Calculated properties

With r²SCAN+rVV10, we obtain for the (001) face of tetragonal silver tetraiodomercurate(II) (terminated by a half-occupied layer of Ag over 2 I) an azimuthally averaged tensile surface stress of 0.2 N/m.

With r²SCAN+rVV10, we obtain for CrSnSe4 [No. 12] an elastic modulus c46 of -6.2 GPa.

Calculations on GdRuO3 [No. 63] with DFT (r2SCAN) yield a ρ of 8.88 g/cm³, an E_compound − E_competing phases of 72 meV atom⁻¹ and a cohesive energy of the solid of 6.14 eV per atom.

With HSE06+D3, we obtain for Ag2HgSnS4 [Pmn21] a calculated E_gap of 1.12 eV. Experiment gives it a band gap of 1.32 eV (wurtzite-stannite).

With DFT (r2SCAN), we obtain for Nb12VAl3 [No. 47] a site-projected magnetic moment of V of 0.95 μB.

With DFT (r2SCAN), we obtain for Ti5FeSb3 [No. 193] a total magnetic moment per atom of 0.14 μB per atom.

With r²SCAN+D3(BJ)-ATM, we obtain for La4Pt2Zn3Ag3 [No. 42] a volume of 23.1 Å^3/atom.

With r²SCAN+rVV10, we obtain for W(110) on TeO2(101) (paratellurite structure) (remark: this method failed its lab check) a work of separation W_sep of 2.18 J/m^2, a min(W_sep, 2γ_metal) of 2.18 J/m^2 and a contact angle of 116 degrees.

Calculations on osmium(VIII) oxide [No. 121] with rev-vdW-DF2 yield a volume of 16.1 Å^3/atom. Measurements on OsO4 (C2) find a volume of 16.43 Å³/atom (diffraction).

Calculations on RbBa2CrBr8 [No. 10] with hybrid DFT (HSE06) yield a calculated E_gap of 3.03 eV.

With DFT (r2SCAN), we obtain for K2Ti(IO3)6 [No. 148] a modulus of elasticity in shear of 22.7 GPa, an E of 53.7 GPa, a Poisson coefficient of 0.19, a ρ of 4.66 g/cm³, a bulk modulus under hydrostatic loading of 28.1 GPa and a universal anisotropic index of 0.59. In experiments on it, the density is 4.69 g/cm³ (calculated from X-ray cell, X-ray diffraction).

Calculations on LiZrBi [No. 129] (in the ScZrBi lattice) with WC yield a D(E) averaged from about 0.2 eV below to about 0.2 eV above E_F of 1.038 states/eV per atom.